SnLa2BaTe2 (space group P-3m1), pH: 7 by a Pourbaix diagram (r2SCAN, with tabulated energies of ions and oxides) → Pourbaix decomposition energy at pH 7 and 1.23 V 5.10 eV per atom, atomic fraction lost to dissolution or gas evolution at pH 7 and 1.23 V (excluding O and H) 33 %, PBR based on oxygen-containing solid products (pH 7, 1.23 V) 0.8
Sn2GeO6 (space group P42/mnm), pH: 7 by a Pourbaix diagram (r2SCAN, with tabulated energies of ions and oxides) → Pourbaix decomposition energy at pH 7 and 1.23 V 0.03 eV per atom, atomic fraction lost to dissolution or gas evolution at pH 7 and 1.23 V (excluding O and H) 33 %, PBR based on oxygen-containing solid products (pH 7, 1.23 V) 0.7